First-principles data

Cu2CdSiS3Se [Cm]; GW (G0W0 from r²SCAN); calculated Eg: 1.6 eV
orthorhombic BaSrYBiO₆ [P222]; r²SCAN; calculated Eg: 2.7 eV
Y6WO12 [R-3]; r²SCAN; ρ_calc: 5.875 g/cm³; avg. NN distance rNN: 2.096 Å; unit cell dimension a: 9.769 Å; lattice parameter c: 9.328 Å; ⟨dNN⟩ (Y site, 6-fold coordination): 2.293 Å; vs observed: a = 9.751, c = 9.309 Å (diffraction); Y6WO12 (Fm-3m): density = 6000 kg/m³
orthorhombic BaYCuS₃ [Cmcm]; r²SCAN; average self-force constant of Ba: 66 N/m; average self-force constant of Y: 137 N/m; average self-force constant of Cu: 59 N/m; average self-force constant of S: 107 N/m
hexagonal MoReSe₂Te₂ [P-6m2]; rev-vdW-DF2; formation enthalpy: -0.2 eV per atom
monoclinic RbO₂F₂(010) surface [C2/m], 4.4 Å film; v2-sregTM; electronic density of states near the Fermi level (within about 0.2 eV): 0.980 states/eV per atom
orthorhombic NaUZrSe₄ [Imma]; r²SCAN+rVV10; average net Bader charge per Na atom: 0.85 e; average net Bader charge per U atom: 1.90 e; average net Bader charge per Zr atom: 2.00 e; average net Bader charge per Se atom: -1.19 e
Pr3NiTe [Cmcm], partner: Ru(0001); r²SCAN; W_adh with Ru(0001) (DFT, r²SCAN): 2.51 J m⁻²
rhombohedral Mg₃As₂ [R-3c]; r²SCAN; CBM effective mass: 0.54 mₑ
tetragonal In₂Cu₂BiSb [P-4m2]; r²SCAN; unit cell dimension a: 4.608 Å; lattice parameter c: 6.485 Å; ρ_calc: 8.290 g/cm³; avg. NN distance rNN: 2.800 Å; shortest In–neighbor distance in the first coordination shell: 2.764 Å; longest In bond length in the first coordination shell: 3.258 Å
CdHgMg5S7 [R3m]; PET-OMAD-S+D3(BJ) (machine-learned potential); lowest ω_opt(Γ) (< 0 if imaginary): 19.42 cm^-1
orpiment (As₂S₃), Sᵢ, in the growth that favours it most; r²SCAN+rVV10 with HSE06 band edges; formation energy with the Fermi level at midgap: 1.04 eV